First-principles data

In₂Se (diindium selenide) (P3̄m1) (-1% biaxial strain in the (11-20) plane) was studied in optB86b-vdW, where its V/N equals 27 Å3/atom. Be3ZnSe4 (P-43m) was studied in GFN1-xTB (tight binding), where its V/N equals 19 Å3/atom. Within HSE, CuSi₂ (Fm3̄m) is found to have a V/N of 15 Å3/atom. Y₃GeS₂ (P3₁12) was studied in r²SCAN, where its V/N equals 23 Å3/atom. Within r²SCAN, Pt₂TiGa (Pmmn) is found to have a V/N of 15 Å3/atom. Within r2SCAN+rVV10, P15H (P-1) is found to have a V/N of 21 Å3/atom. NaLiCdSnS₄ (P2/c) was studied in HSE06+D3, where its V/N equals 19 Å3/atom. CaAuGe (Pnma) was studied in r²SCAN, where its V/N equals 21 Å3/atom. As measured, it has a volume of 20.76 Å³/atom (diffraction). Within HSE, Sn₃Te₄ (C2/m) is found to have a V/N of 33 Å3/atom. Within rVV10, ZrTiVS₆ (Cm) is found to have a V/N of 20 Å3/atom. Cs₂Tl₃I₂Br₃ (C2/m) was studied in r²SCAN, where its V/N equals 45 Å3/atom. Within PET-OMAD-S (machine-learned potential), Cs₂Cu₂ZrTe₄ (C2) is found to have a V/N of 33 Å3/atom. FeZn₃Te₄ (P4̄2m) was studied in PET-OMat-S (machine-learned potential), where its V/N equals 29 Å3/atom. Within r²SCAN, Cu₄AlInS₆ (Cm) is found to have a V/N of 19 Å3/atom. MnCu₂Ga (P4/mmm) was studied in r²SCAN (remark: not the ground state), where its V/N equals 13 Å3/atom. FrAmBr₆ (R3̄m) was studied in r2SCAN+rVV10, where its V/N equals 37 Å3/atom.